Calculated properties

BaPbCr2O5 [P-1] by r2SCAN+U -> volume 15.1 Å3/atom
CsVCl6 [F-43m] by HSE06 hybrid DFT (remark: doubtful: two programs disagree under PBEsol) -> volume 35.3 Å3/atom
MgLa2HfO6 [R3] by mBEEF -> volume 13.0 Å3/atom
Ni2Cu4Al9 [P-3m1] by MS-PBEl -> volume 14.3 Å3/atom
Ti2O3 [Immm] by r2SCAN+U -> volume 11.3 Å3/atom [measured: Ti2O3 (R-3c): volume = 10.53 Å³/atom (diffraction)]
SrIr2B2N [I4/mmm], at 5 GPa by DFT (PBEsol) -> volume 12.3 Å3/atom
Ca5Ti2N6 [C2/m] by r2SCAN meta-GGA -> volume 15.7 Å3/atom
scheelite-type SrMoO4, +1.5% biaxial strain in the (100) plane by PET-MAD-S 1.6 (machine-learned potential) -> volume 14.8 Å3/atom [measured: unstrained SrMoO4 (I41/a): volume = 14.71 Å³/atom (diffraction)]
VRuPt2 [P4/mmm] by r2SCAN meta-GGA (remark: doubtful) -> volume 14.2 Å3/atom
YZrCu2Al2 [P-6m2] by HSE06 hybrid DFT -> volume 18.6 Å3/atom
Mg2SnGe2O8 [C2/m] by r2SCAN meta-GGA -> volume 10.9 Å3/atom
MgPd2Ag [Fm-3m] by PET-OMat-S (machine-learned potential) -> volume 16.3 Å3/atom
GdHfF7 [P21] by r2SCAN meta-GGA -> volume 15.8 Å3/atom
HfZrC [C2/m] by r2SCAN meta-GGA -> volume 17.0 Å3/atom
Ga4BiAs3 [Amm2] by r2SCAN+rVV10 -> volume 24.6 Å3/atom
CdSn2ZnO4 [Cmmm] by DFT (PBEsol) -> volume 14.1 Å3/atom
galenobismutite (PbBi2S4) by r2SCAN meta-GGA -> volume 26.1 Å3/atom [measured: volume = 25.19 Å³/atom (diffraction)]
Ca2Au3InAl4 [P-4m2] by r2SCAN meta-GGA -> volume 20.7 Å3/atom
ScCo3Ge2 [C2/m] by r2SCAN meta-GGA -> volume 14.0 Å3/atom
AgHg2GaSe2S2 [Cm] by DFT (PBEsol) -> volume 24.7 Å3/atom
Na5VO5 [Pbcm] by r2SCAN meta-GGA -> volume 13.7 Å3/atom
Ba6NiCu [P-31c] by PET-OMat-S (machine-learned potential) -> volume 49.8 Å3/atom
VBO4 [I-4] by r2SCAN meta-GGA -> volume 14.0 Å3/atom
InAl3N2As2 [P3m1], -0.5% biaxial strain in the (11-20) plane by PET-OMAD-S (machine-learned potential) -> volume 17.4 Å3/atom
frohbergite (FeTe2), at 1.5 GPa by PET-OMAD-S (machine-learned potential) -> volume 20.3 Å3/atom [measured: FeTe2 (Pnnm) at ambient pressure: volume = 21.44 Å³/atom (diffraction)]
MgAg5In2 [I4/mmm] by r2SCAN meta-GGA -> volume 18.6 Å3/atom
Ag2HgGeSe2Te2 [Fmm2], +1.5% uniaxial strain along [100] by r2SCAN meta-GGA -> volume 29.6 Å3/atom
C20H20CuN10O8 [P-1] by r2SCAN+rVV10 -> volume 9.6 Å3/atom
Sr2GaRuO6 [C2/m] by r2SCAN meta-GGA -> volume 11.9 Å3/atom
FeB-type HfSi [Pnma] by PET-MAD (a learned potential that was trained on r2SCAN), at its own relaxed structure and not DFT's -> volume 16.9 Å3/atom [measured: volume = 16.97 Å³/atom (diffraction)]
NaLiAu2F8 [C2/m] by WC -> volume 13.9 Å3/atom
C12H8Cl3NO2S [P-1] by r2SCAN+rVV10 -> volume 12.1 Å3/atom